{"formula": "CsLiAgF6", "sg": "P-31c, trigonal", "xc": "PET-MAD-S 1.6 (machine-learned potential)", "formation energy [eV per atom]": -1.97}
{"formula": "stannite Cu2HgGeS4", "sg": "I-42m, tetragonal", "xc": "HSE06", "theoretical widest gap near the Fermi level [eV]": 1.183, "theoretical gap between filled and empty levels [eV]": 1.183, "measured": "Cu2HgGeS4 (high-temperature orthorhombic, Pmn21): band gap 1.6 eV"}
{"formula": "tetragonal LaFeAsO", "xc": "r2SCAN", "bulk modulus [GPa]": 82, "measured": "bulk modulus 100 GPa (powder)"}
{"formula": "In7As5Sb2", "sg": "Cm, monoclinic", "case": "neutral indium vacancy (site 4 of 7), pure-element reservoirs, 42-atom supercell", "xc": "rev-vdW-DF2", "remark": "doubtful: it includes the strain energy of another functional's geometry", "formation energy [eV]": 1.00}